Computed values

Ba4AsS2Br (P2/m) by r2SCAN+rVV10 => volume per atom 34.9 A^3/atom
Cu2CdGeTeS3 (Cm) by DFT-HSE06 => volume per atom 22.1 A^3/atom
Sr2Mg2Au2Si3Ge (C2) by OFR2 => volume per atom 20.3 A^3/atom
OsTl2 (Fddd) by DFT-PBEsol => volume per atom 23.6 A^3/atom
TiZn6Rh (Fm-3m) by DFT-PBEsol => volume per atom 13.8 A^3/atom
Rb4Sc19In10 (P-3m1) by r2SCAN+rVV10 => volume per atom 30.6 A^3/atom
BaSrIrMg (R3m), (0001) biaxial strain, ε = +1.2% by DFT-PBEsol => volume per atom 36.1 A^3/atom
Ti3Nb2C4 (C2/m) by DFT-r2SCAN => volume per atom 11.7 A^3/atom
LaAg2Al2 (I4/mmm), P = 1.5 GPa by OFR2 => volume per atom 20.6 A^3/atom
Zr6C (P-31m) by DFT-r2SCAN => volume per atom 21.3 A^3/atom
Cu2ZnO2 (Pca21) by DFT-r2SCAN => volume per atom 12.1 A^3/atom
Y3AlSb4 (Pnma) by r2SCAN+rVV10 => volume per atom 28.9 A^3/atom
ScIn3F6 (I4/m) by DFT-r2SCAN => volume per atom 18.4 A^3/atom
CaCrO4 (I41/amd) by DFT-PBEsol => volume per atom 13.5 A^3/atom; vs experiment: volume 13.89 Å³/atom (diffraction)
CdS (R3m) by DFT-HSE06 => volume per atom 25.5 A^3/atom; vs experiment: CdS (F-43m): volume 24.81 Å³/atom (diffraction)
L12 TiPd3 (Pm-3m), -2.4% biaxial strain in the (111) plane by DFT-HSE06 => volume per atom 14.2 A^3/atom; vs experiment: unstrained TiPd3 (Pm-3m): volume 13.94 Å³/atom (diffraction)
HfSnO4 (I-4m2), -0.8% biaxial strain in the (110) plane by vdW-DF3-opt2 => volume per atom 14.0 A^3/atom
LaCu5Al7 (Imm2) by DFT-r2SCAN => volume per atom 15.2 A^3/atom
NbPS (Immm) by PET-MAD-S 1.6 (machine-learned potential) => volume per atom 16.3 A^3/atom; vs experiment: volume 16.08 Å³/atom (diffraction)
Ta2Pt (P4/nmm) by PET-OMat-S (machine-learned potential) => volume per atom 17.4 A^3/atom
ordered PbSi0.5Ge1.5 (P3m1) by PET-OMat-S (machine-learned potential) => volume per atom 29.4 A^3/atom
Pt2GeSi2 (P21/m) by DFT-PBEsol => volume per atom 16.9 A^3/atom
PS2 (P21) by r2SCAN+rVV10 => volume per atom 22.2 A^3/atom
Li2Cu2O3 (C2/c) by DFT-r2SCAN => volume per atom 9.9 A^3/atom
MgZnSi (Pnma) by DFT-r2SCAN => volume per atom 16.9 A^3/atom
Cu5In (C2/m), (001) biaxial strain, ε = -1.5% by DFT (LDA) => volume per atom 12.2 A^3/atom
YRhIrSi2 (I-4m2) by DFT-r2SCAN => volume per atom 16.3 A^3/atom
ordered Al0.5Ga0.5Te (Cm), (001) biaxial strain, ε = -1.5% by HSE06+D3 => volume per atom 30.6 A^3/atom
SrO2 (C2/c) by DFT-PBEsol => volume per atom 14.7 A^3/atom; vs experiment: SrO2 (I4/mmm): volume 13.76 Å³/atom (diffraction)
Hf4Zr6Ir9AuGe2Sb8 (Cm) by r2SCAN+rVV10 => volume per atom 20.6 A^3/atom
C10H11BrO3 (Cc) by r2SCAN+rVV10 => volume per atom 9.3 A^3/atom
Al2SnSe (I-42d) by DFT-HSE06 => volume per atom 26.9 A^3/atom